Compound & Space group & Case & Method & Remark & Calculated energy band gap [eV] & experimental value \\
\hline
orthorhombic CaZrF6 (calcium hexafluorozirconate) & Cmme, #67 & - & HSE & - & 8.65 & - \\
Ba3SrMo4O16 & P1 & - & HSE & - & 5.49 & - \\
Ag4Cu5 & - & slab cut parallel to the (001) plane, around 12 Å thick, {531} surface in the parent cubic setting, substitutional Rh on the outermost Ag sites & HSE & - & 0.00 & - \\
3R-ScCuO2 & - & (11-20) plane strained biaxially by +1.5%, remaining dimensions unchanged & HSE & - & 3.64 & unstrained ScCuO2 (3-layer polytype, R-3m): optical gap = 3.88 eV (powder, UV-vis absorption spectra) \\
rhombohedral Cd3Hg2Zn2Te7 & R3m, #160 & - & HISS & - & 1.18 & - \\
rhombohedral ZrTiNi2Si2 & R3m, #160 & - & HSE & - & 1.01 & - \\
orthorhombic Na3AuH4 & Pmn21, #31 & - & HSE & - & 2.75 & - \\
orthorhombic TaNb6Ru5 & Cmmm, #65 & - & r²SCAN & - & 0.00 & - \\
tetragonal KHgF & P4/nmm, #129 & - & WC & - & 1.38 & - \\
orthorhombic KNbS3 & Amm2, #38 & - & r²SCAN & doubtful: it relaxed to a cell whose proportions differ from the given one's by over 8% & 0.96 & - \\
rhombohedral LuBiO3 & R-3, #148 & - & r²SCAN & - & 2.99 & - \\
Hf3Ga2 & P4/mbm & - & HISS & - & 0.00 & - \\
Sr4MnAs4 & P42/nmc & - & HSE & - & 0.00 & - \\
tetragonal Ba4Fe3MoO12 & P4/mmm, #123 & - & HSE & - & 1.04 & - \\
rhombohedral BaSrZnAl & R3m, #160 & - & r2SCAN+SOC & - & 0.00 & - \\
tetragonal K3Cu2Br7 & I4/mmm, #139 & - & HSE & - & 0.00 & - \\